Sc4As3Te in P63/mmc by DFT-r2SCAN => electrons per atom (filled shells, Te 5s) 1.7, band centre from the Fermi level (filled shells, Te 5s) -12.41 eV, electrons per atom (filled shells, Te 5p) 4.7, band centre from the Fermi level (filled shells, Te 5p) -4.05 eV
NiCrP2 in P63/mmc by DFT-r2SCAN => net moment 0.00 μB per atom
Zr5LiP6 in C2/m by DFT-r2SCAN => resistivity times mean free path along worst axis 19.7 ×10⁻¹⁶ Ω m²
calcium monosulfide in P63/mmc, +0.5% uniaxial strain parallel to [11-20] by DFT-r2SCAN => volume 23.6 Å³ per atom [expt.: unstrained CaS (Fm-3m): volume = 23.03 Å³/atom (diffraction)]